When AlBNAs (R3m) (-2% uniaxial strain along [0001]) is calculated with HSE06, the theoretical minimum direct band gap is 1.678 eV.
As measured, La2O3 (C-form, Ia-3) has an optical gap of 5.6 eV (film, onset of strong absorption, UV absorption edge). When hexagonal lanthanum sesquioxide (P-3m1) (P = 8 GPa) is calculated with GW (G₀W₀@PBE), the theoretical minimum direct band gap is 5.625 eV.
When NaHF2 (sodium acid fluoride) (R-3m) is calculated with LDA, the theoretical minimum direct band gap is 7.067 eV.
We ran PBE0 on zinc blende Si0.5Ge0.5 (F-43m) ((001) plane strained biaxially by -1.5%, remaining dimensions unchanged) and found that its theoretical minimum direct band gap is 3.750 eV.
When antifluorite dilithium telluride is calculated with PBEsol+D3, the theoretical minimum direct band gap is 3.292 eV.
In experiments on unstrained SiO2 (P42/mnm), the optical gap is 8.75 eV (single crystal, 290 K, optical absorption threshold). We ran PBE+D3 on SiO2 (silicon(IV) oxide) (C2/c) (biaxially strained by -1.5% in the (001) plane) and found that its theoretical minimum direct band gap is 5.873 eV.
When LiKSe (P4/nmm) (biaxially strained by +0.75% in the (110) plane) is calculated with HSE06, the theoretical minimum direct band gap is 3.629 eV.
We ran PBE0@PBE on rock salt calcium monotelluride (Fm-3m) and found that its theoretical minimum direct band gap is 4.261 eV.
When matlockite-type SrFBr (P4/nmm) is calculated with HSE06@PBE, the theoretical minimum direct band gap is 6.402 eV.
When ScPO4 (scandium(III) phosphate) (I41/amd) (in the unit cell of YPO4) is calculated with LDA, the theoretical minimum direct band gap is 4.303 eV.
We ran HSE06@PBE on LiNa2F3 (P-3m1) and found that its theoretical minimum direct band gap is 8.691 eV.
We ran GLLB-SC on ScAuGe (F-43m) and found that its theoretical minimum direct band gap is 0.779 eV.
When AlBiS3 (R3c) is calculated with PBE0@PBE, the theoretical minimum direct band gap is 3.205 eV.
When ordered Mg0.5Zn0.5Se (P3m1) is calculated with HSE03, the theoretical minimum direct band gap is 2.594 eV.
We ran PBEsol on Zr2N2S (P-3m1) (+1.5% biaxial strain in the (0001) plane) and found that its theoretical minimum direct band gap is 1.472 eV.
We ran r2SCAN on ordered AlAs0.5Sb0.5 (P-4m2) and found that its theoretical minimum direct band gap is 1.098 eV.